Calculated properties

Y3SiC (Pm-3m), on the lattice of Sc3SiC; PBEsol; lowest zone-centre optic mode frequency (negative when imaginary): 137.2 1/cm
InAsSe3 (C2/m), arsenic-on-indium antisite defect, at the allowed chemical potentials that minimize its formation energy; r2SCAN+rVV10 with HSE06 band edges (remark: further charges may be stable); E_form (EF at midgap): 0.01 eV
Tl3RhF7 (P1); r2SCAN+rVV10; calculated direct band gap: 0.23 eV; calculated electronic band gap Eg with SOC included: 0.15 eV
Ba2IrO4 (I4/mmm); HSE06 (remark: doubtful: it includes the strain energy of another functional's geometry); E_f: -1.9 eV atom⁻¹
NiFe2Se3 (Pmmn), u: 6.2, double counting: fixed, kelvin: 600; PBEsol+DMFT at 600 K with U = 6.2 eV and a fixed double counting; smaller of the magnetic-ion shares of the valence and conduction band edge states in DMFT, taken as 0 when no gap exists or a wide band sets it: 0.00 %
Ti2Ir3Si4 (Cmce); r2SCAN; E_f: -0.8 eV atom⁻¹
Y3BiO3 (C2/m), electron transport; HSE06 + spin-orbit coupling; Seebeck coefficient (1e+18 cm⁻³ doping, 900 K): 381 uV/K; Seebeck coefficient (1e+19 cm⁻³ doping, 900 K): 144 uV/K; Seebeck coefficient (1e+20 cm⁻³ doping, 900 K): -339 uV/K; Seebeck coefficient (1e+21 cm⁻³ doping, 900 K): -163 uV/K
Pt3Se4Te2 (P3m1), +0.8% uniaxial strain along [11-20]; r2SCAN+rVV10; calculated band gap: 0.0 eV
YPSe3S (P-1); r2SCAN+rVV10; volume per atom: 27 A^3/atom
Si1−xGex (x = 0.21875)–Si1−xGex (x = 0.34375) heterointerface, (001) orientation, at the in-plane lattice constant of Si0.59375Ge0.40625; HSE06 + spin-orbit coupling; electron barrier from Si0.78125Ge0.21875 into Si0.65625Ge0.34375: 0.111 eV; hole barrier from Si0.78125Ge0.21875 into Si0.65625Ge0.34375: -0.072 eV; calculated Eg(Si0.78125Ge0.21875): 0.929 eV; calculated Eg(Si0.65625Ge0.34375): 0.968 eV
SrLaCrTcO6 (P21); HSE06; calculated direct band gap: 2.88 eV; density ρ: 6.55 g/cm^3
Ca2MgO3 (P-3m1); PBEsol ΔSCF, scaled to measurement; estimated position of the lowest-energy 4f–5d absorption of trivalent cerium: 2.49 eV
Sr4Al6O12S (I-43m), electron transport; r2SCAN + spin-orbit coupling; Seebeck coefficient (1e+18 cm⁻³ doping, 600 K): -476 uV/K; Seebeck coefficient (1e+19 cm⁻³ doping, 600 K): -281 uV/K; Seebeck coefficient (1e+20 cm⁻³ doping, 600 K): -112 uV/K
Ag2CdSiS4 (Pc); r2SCAN+rVV10; volume per atom: 22 A^3/atom
2H delafossite AgInO2, hole transport; HSE06 + spin-orbit coupling; peak thermoelectric power factor per relaxation time at 300 K: 48 ×10¹⁰ W/(m K² s); peak thermoelectric power factor per relaxation time at 600 K: 80 ×10¹⁰ W/(m K² s); peak thermoelectric power factor per relaxation time at 900 K: 100 ×10¹⁰ W/(m K² s)
ordered CdTe0.75S0.25 (Pmn21), tellurium self-interstitial; r2SCAN+rVV10 with HSE06 band edges; charge-state transition level (+/2+) referenced to the VBM: 0.13 eV; charge-state transition level (+/2+) under the CBM: 1.51 eV; charge-state transition level (0/+) referenced to the VBM: 0.56 eV; charge-state transition level (0/+) under the CBM: 1.08 eV